According to r2SCAN+rVV10, Ba$_{3}$BiO (Pm$\bar{3}$m, #221) has a colour CIELAB (L*) of 57, a colour CIELAB (a*) of -7, a colour CIELAB (b*) of -13 and a colour CIELAB (C*) of 15.
At the LDA level, Ir$_{2}$HgGa (Fm$\bar{3}$m, #225) shows an elastic constant C44 of 8.35 GPa, a Poisson's ratio (Hill average) of 0.468, a longitudinal speed of sound in a polycrystal of 3.810 km/s, a transverse speed of sound in a polycrystal of 0.940 km/s and an elastic Debye temperature of 129.1 K.
According to r2SCAN, ScZr$_{2}$N$_{3}$ (P$\bar{3}$m1, #164) (ISPIN = 1) has an energy of formation of -2.0 eV per atom.
According to r2SCAN, PbRhIO$_{6}$ (P312, #149) has a r2SCAN gap without the coupling of 1.28 eV.
At the BEEF-vdW level, a sheet of ZnPS3 (R-3) (1 layer) shows a cleavage energy of 0.2 J/m².
According to r2SCAN+rVV10, CrPSe$_{2}$S$_{2}$ (C2/m, #12) has an elastic constant (C11) of 120 GPa, an elastic constant (C12) of 32.9 GPa, an elastic constant (C13) of 16.1 GPa, an elastic constant (C22) of 79.7 GPa, an elastic constant (C23) of 9.3 GPa and an elastic constant (C33) of 26.3 GPa.
At the r2SCAN+SOC level, holes in C$_{8}$H$_{4}$N$_{4}$O$_{2}$Pb (C222$_{1}$, #20) shows a highest power factor over relaxation time (300 K) of 14 ×10¹⁰ W/(m K² s), a highest power factor over relaxation time (600 K) of 14 ×10¹⁰ W/(m K² s) and a highest power factor over relaxation time (900 K) of 12 ×10¹⁰ W/(m K² s).
According to r2SCAN, YZnSn$_{2}$ (P4/nmm, #129) has a nearest neighbours (Zn–Sn) of 2.79 Å, a nearest neighbours (Sn–Sn) of 3.06 Å and a nearest neighbours (Y–Sn) of 3.15 Å.
At the HSE06 level, BaCuV$_{2}$O$_{7}$ (Pnma, #62) shows a calculated least direct gap of 3.97 eV.
At the r2SCAN level, Pt$_{4}$Ag (I4/mmm, #139) shows a states at the Fermi level of 1.13 per eV per atom.
At the r2SCAN level, SrNi$_{3}$ (Pmmn, #59) shows an energy of formation of 0.0 eV per atom.
At the r2SCAN+rVV10 level, CuPd(110) on top of zircon-type HfSiO$_{4}$(101) (remark: this method failed a lab check: a work of adhesion's change between two substrates) shows a work of separation of 1.34 J/m², a work of adhesion (at most twice the metal's surface energy) of 1.34 J/m² and a contact angle of 108 degrees.
At the PBEsol level, TaMo (P4mm) shows a volume of 16 Å³ per atom.
According to LDA, ScInN2 (R3m) has a lowest optical phonon at the zone centre (negative if imaginary) of 107.0 cm⁻¹.
According to r2SCAN, the BaCrS$_{2}$ (001) surface (P4/nmm, #129) (d$_{slab}$ = 9.0 Å) has a work function of 3.1 eV.
At the r2SCAN+rVV10 level, a-Al$_{0.46}$Si$_{0.38}$Hf$_{0.16}$O$_{1.77}$ (remark: a learned potential made the glass) shows a mean Born charge (Al) of 2.80 e, a mean Born charge (Hf) of 4.43 e, a mean Born charge (O) of -1.83 e and a mean Born charge (Si) of 3.29 e.
At the PBEsol level, Ag$_{3}$In (P$\bar{6}$m2, #187) shows a volume of 18 Å³ per atom. Experimentally, Ag3In (Pm-3m) has a volume of 17.79 Å³/atom (diffraction).
At the r2SCAN level, NaAlF4 (Cmcm) shows an electronic permittivity of 1.83, a refractive index of 1.35, a birefringence of 0.005, a reflectance below the gap of 0.022, an electronic polarisability of 3.65 Å³ per formula unit and a highest polar longitudinal frequency of 751 cm-1.
At the r2SCAN level, BaNiIr2 (R-3m) shows a field gradient Vzz (Ba) of -20.1 ×10²¹ V/m², a field gradient's asymmetry (Ba) of 0.00, a quadrupole coupling size (Ba) of 115 MHz, a highest NQR line (Ba) of 57.3 MHz, a field gradient Vzz (Ni) of -1.95 ×10²¹ V/m² and a field gradient's asymmetry (Ni) of 0.00.
At the r2SCAN level, Hf$_{2}$ZrNiCu$_{2}$Ga$_{3}$ (Amm2, #38) shows an energy of formation of -0.5 eV per atom.
At the r2SCAN+rVV10 with HSE06 band edges level, the $\mathrm{Li_{Hg}}$ defect in Mg$_{2}$HgSe$_{3}$ (Cc, #9) (growth conditions most conducive to defect formation) (remark: further charges may be stable) shows a formation energy with Fermi level in mid gap of 0.36 eV.
At the r2SCAN with HSE06 band edges level, Fe on Hf's site in Hf7ZrO16 (P-1) (site 2i at 0.33 0.59 0.47) (remark: further charges may be stable) shows a unpaired electrons (charge +1) of 3, a unpaired electrons (charge 0) of 4, a unpaired electrons (charge -1) of 5 and a unpaired electrons (charge -2) of 4.
At the r2SCAN level, Fe3Pt2 (I4/mmm) shows a net moment of 2.0 μB per atom.
At the HSE06+SOC level, holes in AgCuIn$_{2}$S$_{4}$ (I$\bar{4}$, #82) shows a Seebeck coefficient at 600 K (doping 1e+18 per cm³) of 702 μV/K, a Seebeck coefficient at 600 K (doping 1e+19 per cm³) of 504 μV/K, a Seebeck coefficient at 600 K (doping 1e+20 per cm³) of 308 μV/K and a Seebeck coefficient at 600 K (doping 1e+21 per cm³) of 131 μV/K.